{"formula": "Mg₃Nb₆O₁₁", "sg": "P3̄m1", "xc": "HSE", "calculated band gap [eV]": 1.23}
{"formula": "SrEuCd₂Sn₂", "sg": "P3m1", "xc": "HSE", "calculated band gap [eV]": 0.00}
{"formula": "Fe₃Si₂", "sg": "R3̄m", "case": "biaxially strained by -1.5% in the (0001) plane", "xc": "GGA-PBEsol", "calculated band gap [eV]": 0.00}
{"formula": "Nb₃Se₅", "sg": "P1", "xc": "HSE", "calculated band gap [eV]": 0.00}
{"formula": "Ni₄AuAl₃", "sg": "P4/mmm", "xc": "PBEsol+DMFT", "calculated band gap [eV]": 0.00}
{"formula": "AlB₂N₃", "sg": "P3m1", "xc": "GLLB-SC", "calculated band gap [eV]": 5.34}
{"formula": "Mn₃TiO₈", "sg": "R3̄m", "xc": "r2SCAN+U+rVV10", "calculated band gap [eV]": 2.18}
{"formula": "Rb₃Dy₂TmO₆", "sg": "C2/m", "xc": "HSE", "remark": "4f levels left out", "calculated band gap [eV]": 5.10}
{"formula": "C10H6S2", "sg": "P-1", "xc": "HSE06+D3", "calculated band gap [eV]": 3.31}
{"formula": "CsBiMgBr₆", "sg": "P312", "xc": "HSE", "calculated band gap [eV]": 4.39}
{"formula": "In3GaP4", "sg": "I-42m", "xc": "HSE", "calculated band gap [eV]": 1.61, "observed": "In0.75Ga0.25P (P63mc): band gap = 1.6 eV (nanostructure, 10 K, photoluminescence assigned to band-to-band emission)"}
{"formula": "Au₅Ag₄Ge", "sg": "P4/mmm", "case": "(101) surface, t_film = 8.6 Å", "xc": "MS-B86bl", "calculated band gap [eV]": 0.00}
{"formula": "Pt₂PdCo₃", "sg": "P3m1", "xc": "HSE12", "calculated band gap [eV]": 0.00}
{"formula": "Pt2SSe3", "sg": "P21/m", "case": "sheet, 2 layers", "xc": "LDA", "calculated band gap [eV]": 0.50}
{"formula": "HgCdSBr", "sg": "Cmmm", "case": "lattice parameters and atomic positions from r2SCAN+rVV10", "xc": "HISS", "calculated band gap [eV]": 0.00, "observed": "HgCdSBr (orthorhombic): band gap = 2.41 eV"}
{"formula": "RbCeGeS₄", "sg": "P2₁/m", "xc": "HSE", "calculated band gap [eV]": 3.19}